Task: estimate the r²SCAN result for AlGa3BSb5 (Imm2).
Answer: lowest optical phonon at the zone centre (negative if imaginary) 42.73 cm⁻¹, mean linear thermal expansion coefficient at 300 K 5.508 10⁻⁶/K, mean Grüneisen parameter at 300 K 0.697, heat capacity at constant pressure at 300 K 229.9 J/(mol K) and entropy at 298.15 K 344.2 J/(mol K)

Q: What does PET-OMAD-S (machine-learned potential) give for Cu3Pt (Pmmm)?
A: The lowest optical phonon at the zone centre (negative if imaginary) is 102.0 cm⁻¹, the mean linear thermal expansion coefficient at 300 K is 12.52 10⁻⁶/K, the mean Grüneisen parameter at 300 K is 2.039, the heat capacity at constant pressure at 300 K is 97.08 J/(mol K) and the entropy at 298.15 K is 139.60 J/(mol K).

Task: estimate the r²SCAN result for AlCuNiW (F-43m).
Answer: lowest optical phonon at the zone centre (negative if imaginary) 141.3 cm⁻¹, mean linear thermal expansion coefficient at 300 K 10.64 10⁻⁶/K, mean Grüneisen parameter at 300 K 2.198, heat capacity at constant pressure at 300 K 97.76 J/(mol K) and entropy at 298.15 K 143.80 J/(mol K)

Task: estimate the PET-OMAD-S (machine-learned potential) result for CaCu4In (F-43m).
Answer: lowest optical phonon at the zone centre (negative if imaginary) 102.8 cm⁻¹, mean linear thermal expansion coefficient at 300 K 18.65 10⁻⁶/K, mean Grüneisen parameter at 300 K 1.971, heat capacity at constant pressure at 300 K 147.90 J/(mol K) and entropy at 298.15 K 218.46 J/(mol K)

Task: estimate the PET-OMAD-S (machine-learned potential) result for PbMgSSe (R3m).
Answer: lowest optical phonon at the zone centre (negative if imaginary) 72.27 cm⁻¹, mean linear thermal expansion coefficient at 300 K 18.50 10⁻⁶/K, thermal expansion coefficient across the c axis at 300 K 27.78 10⁻⁶/K, thermal expansion coefficient along the c axis at 300 K -0.061 10⁻⁶/K, mean Grüneisen parameter at 300 K 1.869 and heat capacity at constant pressure at 300 K 98.48 J/(mol K)

Task: estimate the r²SCAN result for Al2GaN2P (P21).
Answer: lowest optical phonon at the zone centre (negative if imaginary) 145.8 cm⁻¹, mean linear thermal expansion coefficient at 300 K 3.546 10⁻⁶/K, mean Grüneisen parameter at 300 K 0.730, heat capacity at constant pressure at 300 K 108.00 J/(mol K) and entropy at 298.15 K 91.98 J/(mol K)

Task: estimate the GGA-PBEsol result for Mg2BaAs2 (Fddd).
Answer: lowest optical phonon at the zone centre (negative if imaginary) 37.67 cm⁻¹, mean linear thermal expansion coefficient at 300 K 13.36 10⁻⁶/K, mean Grüneisen parameter at 300 K 1.293, heat capacity at constant pressure at 300 K 118.85 J/(mol K) and entropy at 298.15 K 183.50 J/(mol K)

Q: What does GGA-PBEsol give for Ti6PdAu (Pm-3)?
A: The lowest optical phonon at the zone centre (negative if imaginary) is 121.5 cm⁻¹, the mean linear thermal expansion coefficient at 300 K is 9.322 10⁻⁶/K, the mean Grüneisen parameter at 300 K is 1.675, the heat capacity at constant pressure at 300 K is 195.52 J/(mol K) and the entropy at 298.15 K is 251.84 J/(mol K).

Q: What does r²SCAN give for Ta3W5 (Im-3m)?
A: The lowest optical phonon at the zone centre (negative if imaginary) is 144.1 cm⁻¹, the mean linear thermal expansion coefficient at 300 K is 5.027 10⁻⁶/K, the mean Grüneisen parameter at 300 K is 1.718, the heat capacity at constant pressure at 300 K is 194.32 J/(mol K) and the entropy at 298.15 K is 269.84 J/(mol K).

Q: What does PET-OMAD-S (machine-learned potential) give for MgZn2O3 (P3m1)?
A: The lowest optical phonon at the zone centre (negative if imaginary) is 77.40 cm⁻¹, the mean linear thermal expansion coefficient at 300 K is 3.942 10⁻⁶/K, the mean Grüneisen parameter at 300 K is 0.575, the heat capacity at constant pressure at 300 K is 117.84 J/(mol K) and the entropy at 298.15 K is 122.22 J/(mol K).

Q: What does r²SCAN give for RhRuP (F-43m)?
A: The lowest optical phonon at the zone centre (negative if imaginary) is 212.8 cm⁻¹, the mean linear thermal expansion coefficient at 300 K is 7.524 10⁻⁶/K, the mean Grüneisen parameter at 300 K is 2.087, the heat capacity at constant pressure at 300 K is 70.02 J/(mol K) and the entropy at 298.15 K is 83.43 J/(mol K).

Task: estimate the GGA-PBEsol result for PtZrSi (Pnma).
Answer: lowest optical phonon at the zone centre (negative if imaginary) 80.65 cm⁻¹, mean linear thermal expansion coefficient at 300 K 7.507 10⁻⁶/K, mean Grüneisen parameter at 300 K 1.938, heat capacity at constant pressure at 300 K 68.40 J/(mol K) and entropy at 298.15 K 86.79 J/(mol K)

Task: estimate the GGA-PBEsol result for ordered Ta0.5Nb0.5W (Fm-3m).
Answer: lowest optical phonon at the zone centre (negative if imaginary) 155.7 cm⁻¹, mean linear thermal expansion coefficient at 300 K 5.373 10⁻⁶/K, mean Grüneisen parameter at 300 K 1.718, heat capacity at constant pressure at 300 K 48.54 J/(mol K) and entropy at 298.15 K 66.34 J/(mol K)

Task: estimate the GGA-PBEsol result for hexagonal Be3N2.
Answer: lowest optical phonon at the zone centre (negative if imaginary) 239.8 cm⁻¹, mean linear thermal expansion coefficient at 300 K 4.354 10⁻⁶/K, thermal expansion coefficient across the c axis at 300 K 7.474 10⁻⁶/K, thermal expansion coefficient along the c axis at 300 K -1.885 10⁻⁶/K, mean Grüneisen parameter at 300 K 0.871 and heat capacity at constant pressure at 300 K 66.50 J/(mol K)
In experiments on Be3N2 (Ia-3), the linear thermal expansion coefficient is 2.5 10⁻⁶/K and the heat capacity is 15.38 cal/(mol K).

Q: What does r²SCAN give for Ag2CO3 (P21/m) (at 12 GPa)?
A: The lowest optical phonon at the zone centre (negative if imaginary) is 30.96 cm⁻¹, the mean linear thermal expansion coefficient at 300 K is 10.64 10⁻⁶/K, the mean Grüneisen parameter at 300 K is 1.551, the heat capacity at constant pressure at 300 K is 105.90 J/(mol K) and the entropy at 298.15 K is 142.02 J/(mol K).
Experiment gives Ag2CO3 (P21/m) at ambient pressure a heat capacity of 26.8 cal/(mol K) (298 K) and a standard entropy of 167 J/(mol K) (298.15 K, evaluated compilation).

Task: estimate the GGA-PBEsol result for AlInO3 (R-3).
Answer: lowest optical phonon at the zone centre (negative if imaginary) 143.2 cm⁻¹, mean electronic relative permittivity 4.131, mean linear thermal expansion coefficient at 300 K 6.189 10⁻⁶/K, mean Grüneisen parameter at 300 K 1.276, heat capacity at constant pressure at 300 K 92.20 J/(mol K) and entropy at 298.15 K 79.95 J/(mol K)

Q: What does GGA-PBEsol give for α′-Ga2S3 (Cc)?
A: The lowest optical phonon at the zone centre (negative if imaginary) is 67.99 cm⁻¹, the mean linear thermal expansion coefficient at 300 K is 9.521 10⁻⁶/K, the mean Grüneisen parameter at 300 K is 0.567, the heat capacity at constant pressure at 300 K is 111.70 J/(mol K) and the entropy at 298.15 K is 143.85 J/(mol K).
When Ga2S3 (Cc) is measured, the heat capacity is 24.999 cal/(mol K) (298 K) and the standard entropy is 139.75 J/(mol K) (298 K).

Q: What does GGA-PBEsol give for ordered Ga0.5Al0.5P (Pmm2)?
A: The lowest optical phonon at the zone centre (negative if imaginary) is 77.25 cm⁻¹, the mean linear thermal expansion coefficient at 300 K is 3.573 10⁻⁶/K, the mean Grüneisen parameter at 300 K is 0.530, the heat capacity at constant pressure at 300 K is 42.50 J/(mol K) and the entropy at 298.15 K is 48.22 J/(mol K).

Q: What does GGA-PBEsol give for chromatite (CrCaO4)?
A: The lowest optical phonon at the zone centre (negative if imaginary) is 63.48 cm⁻¹, the mean linear thermal expansion coefficient at 300 K is 8.204 10⁻⁶/K, the thermal expansion coefficient along the c axis at 300 K is 14.54 10⁻⁶/K, the mean Grüneisen parameter at 300 K is 0.836, the heat capacity at constant pressure at 300 K is 110.82 J/(mol K) and the entropy at 298.15 K is 121.50 J/(mol K).
In experiments on it, the linear thermal expansion coefficient is 20.6 10⁻⁶/K (powder, along c, 298 to 848 K, variable-temperature X-ray diffraction) and the standard entropy is 134 J/(mol K) (298.15 K).

Task: estimate the r²SCAN result for InBa3O (Pm-3m).
Answer: lowest optical phonon at the zone centre (negative if imaginary) 39.83 cm⁻¹, mean linear thermal expansion coefficient at 300 K 17.06 10⁻⁶/K, mean Grüneisen parameter at 300 K 1.460, heat capacity at constant pressure at 300 K 127.00 J/(mol K) and entropy at 298.15 K 249.15 J/(mol K)

Q: What does GGA-PBEsol give for ordered AlAs0.5Sb0.5 (P-4m2)?
A: The lowest optical phonon at the zone centre (negative if imaginary) is 73.58 cm⁻¹, the mean linear thermal expansion coefficient at 300 K is 3.852 10⁻⁶/K, the mean Grüneisen parameter at 300 K is 0.495, the heat capacity at constant pressure at 300 K is 45.06 J/(mol K) and the entropy at 298.15 K is 61.52 J/(mol K).

Task: estimate the PET-OMAD-S (machine-learned potential) result for PtS (P42/mmc).
Answer: lowest optical phonon at the zone centre (negative if imaginary) 105.7 cm⁻¹, mean linear thermal expansion coefficient at 300 K 7.191 10⁻⁶/K, thermal expansion coefficient across the c axis at 300 K 6.110 10⁻⁶/K, thermal expansion coefficient along the c axis at 300 K 9.352 10⁻⁶/K, mean Grüneisen parameter at 300 K 1.338 and heat capacity at constant pressure at 300 K 44.00 J/(mol K)
In the lab, it shows a heat capacity of 10.37 cal/(mol K) (298 K).

Task: estimate the PET-OMAD-S (machine-learned potential) result for Cd3MgSe2Te2 (Cmm2).
Answer: lowest optical phonon at the zone centre (negative if imaginary) 33.50 cm⁻¹, mean linear thermal expansion coefficient at 300 K 3.888 10⁻⁶/K, mean Grüneisen parameter at 300 K 0.390, heat capacity at constant pressure at 300 K 192.32 J/(mol K) and entropy at 298.15 K 350.32 J/(mol K)

Task: estimate the r²SCAN result for Cu2CdGeTe4 (I-42m).
Answer: lowest optical phonon at the zone centre (negative if imaginary) 43.61 cm⁻¹, mean linear thermal expansion coefficient at 300 K 9.447 10⁻⁶/K, mean Grüneisen parameter at 300 K 1.036, heat capacity at constant pressure at 300 K 194.64 J/(mol K) and entropy at 298.15 K 339.76 J/(mol K)